Calculated properties

Calculations on trigonal Hg₃Se₂Te (space group P3m1, No. 156) with PBEsol+U+D4 yield a shear modulus (Hill average) of 13.18 GPa, a Young's modulus (Hill average) of 36.40 GPa, an elastic constant C11 of 73.57 GPa, an elastic constant C12 of 41.77 GPa, an elastic constant C13 of 37.15 GPa and an elastic constant C33 of 79.59 GPa. With PET-OMat-S (machine-learned potential), we obtain for Cs2ZnSnTe3Se (space group Cm) a shear modulus (Hill average) of 6.77 GPa, a Young's modulus (Hill average) of 17.50 GPa, a highest zone-centre vibration of the computed cell of 210.1 cm⁻¹, an energy of mixing from Cs2ZnSnTe4 and Cs2ZnSnSe4 in the I-42m structure of 5.362 meV/atom, a Poisson's ratio (Hill average) of 0.292 and a longitudinal speed of sound in a polycrystal of 2.184 km/s. Calculations on monoclinic ordered Ba₀.₅Sr₀.₅Pb₂ (space group P2/m, No. 10) (1/1 SL) with r2SCAN yield a shear modulus (Hill average) of 16.97 GPa, a Young's modulus (Hill average) of 43.52 GPa, a Poisson's ratio (Hill average) of 0.282, a longitudinal speed of sound in a polycrystal of 2.647 km/s, a transverse speed of sound in a polycrystal of 1.458 km/s and an elastic Debye temperature of 145.8 K. With PBEsol, we obtain for ZnCd5S2Te4 (space group P3m1) a shear modulus (Hill average) of 15.15 GPa, a Young's modulus (Hill average) of 41.04 GPa, an elastic constant C11 of 67.29 GPa, an elastic constant C12 of 36.99 GPa and an elastic constant C13 of 32.94 GPa. Calculations on monoclinic Cd₂Hg₄Zn₆Te₅Se₇ (space group C2, No. 5) with Stillinger-Weber (force field) yield a shear modulus (Hill average) of 24.18 GPa, a Young's modulus (Hill average) of 63.70 GPa, a highest zone-centre vibration of the computed cell of 308.9 cm⁻¹, an energy of mixing from CdHg2Zn3Se6 and CdHg2Zn3Te6 in the Pmm2 structure of 11.34 meV/atom, a Poisson's ratio (Hill average) of 0.317 and a longitudinal speed of sound in a polycrystal of 3.712 km/s. With MACE-MPA-0 (machine-learned potential), we obtain for orthorhombic ordered Mg₀.₈Hg₀.₂Se₀.₄Te₀.₆ (space group Imm2, No. 44) a shear modulus (Hill average) of 14.58 GPa, a Young's modulus (Hill average) of 38.84 GPa, a Poisson's ratio (Hill average) of 0.332, a longitudinal speed of sound in a polycrystal of 3.644 km/s, a transverse speed of sound in a polycrystal of 1.828 km/s and an elastic Debye temperature of 192.4 K. With PBEsol, we obtain for Fr2BaPbF6 (space group R3) a shear modulus (Hill average) of 9.32 GPa, a Young's modulus (Hill average) of 25.77 GPa, a highest zone-centre vibration of the computed cell of 394.9 cm⁻¹, an energy of mixing from FrPbF3 and FrBaF3 in the R3c structure of 2.819 meV/atom, a Poisson's ratio (Hill average) of 0.382 and a longitudinal speed of sound in a polycrystal of 2.765 km/s. Calculations on half-Heusler TiNiSn with r2SCAN yield a shear modulus (Hill average) of 76.28 GPa, a Young's modulus (Hill average) of 193.0 GPa, an elastic constant C11 of 245.3 GPa, an elastic constant C12 of 82.76 GPa and an elastic constant C44 of 73.13 GPa. Experimentally, TiNiSn (F-43m) has a shear modulus of 67.5 GPa (half-Heusler, isotropic polycrystal, printed as c44, RUS) and a Young's modulus of 171.6 GPa.